Simulation summary

* Pb2 S3 Se3 Sn4 (P2/m): LDA calculated band gap 0.00 eV
* Cu2 Ge2 Sm1 (I4/mmm): PBE density 8.02 g/cm³, states at Fermi level 0.25 per eV per atom
* P1 Te2 Ti2 (R3̄m), 2D form, 3L: rev-vdW-DF2 cleavage energy 0.39 J/m2
* Br1 K1 O3 (R3m), at 4.5 GPa: PBEsol lowest optical phonon at the zone centre (negative if imaginary) 122.0 cm⁻¹
* C1 Ce3 Sn1 (Pm3̄m): r2SCAN+rVV10 density 7.39 g/cm³, energy above competing phases -77 meV/atom, cohesive energy 5.44 eV/atom, states at Fermi level 0.90 per eV per atom
* O6 Sr2 Ti1 Zr1 (Fm3̄m): PBEsol lowest optical phonon at the zone centre (negative if imaginary) -142.8 cm⁻¹, mean electronic relative permittivity 5.346, long-wavelength refractive index (mean over directions) 2.312, birefringence (extraordinary less ordinary index) 0.000
* Ag1 B1 Ba1 S3 (P6̄): HSE06 calculated least direct gap 3.52 eV
* 2H-SiC (P6₃mc), (0001) in-plane biaxial strain of +3%: GFN1-xTB (tight binding) calculated smallest direct gap 4.324 eV [measured: unstrained SiC (cubic, F-43m): smallest direct gap = 6.0 eV (300 K)]
* Hf2 O8 Si1 Sn1 (I4̄m2): PBE0@PBE calculated widest gap near the Fermi level 5.893 eV, calculated gap between filled and empty levels 5.893 eV
* ScInGaN3 (P3m1): PET-OMAD-S (machine-learned potential) bulk modulus 194 GPa
* M'-YTaO₄ (P2/c): SCAN calculated band gap 4.47 eV [measured: optical gap = 5.1 eV (at an unstated temperature, from absorption and luminescence, on a powder)]
* Al8 Cu3 Pb2 Tl2 (I4/mmm): r2SCAN with the coupling to phonons Sommerfeld coefficient γ in r2SCAN 19.70 mJ/(mol K²)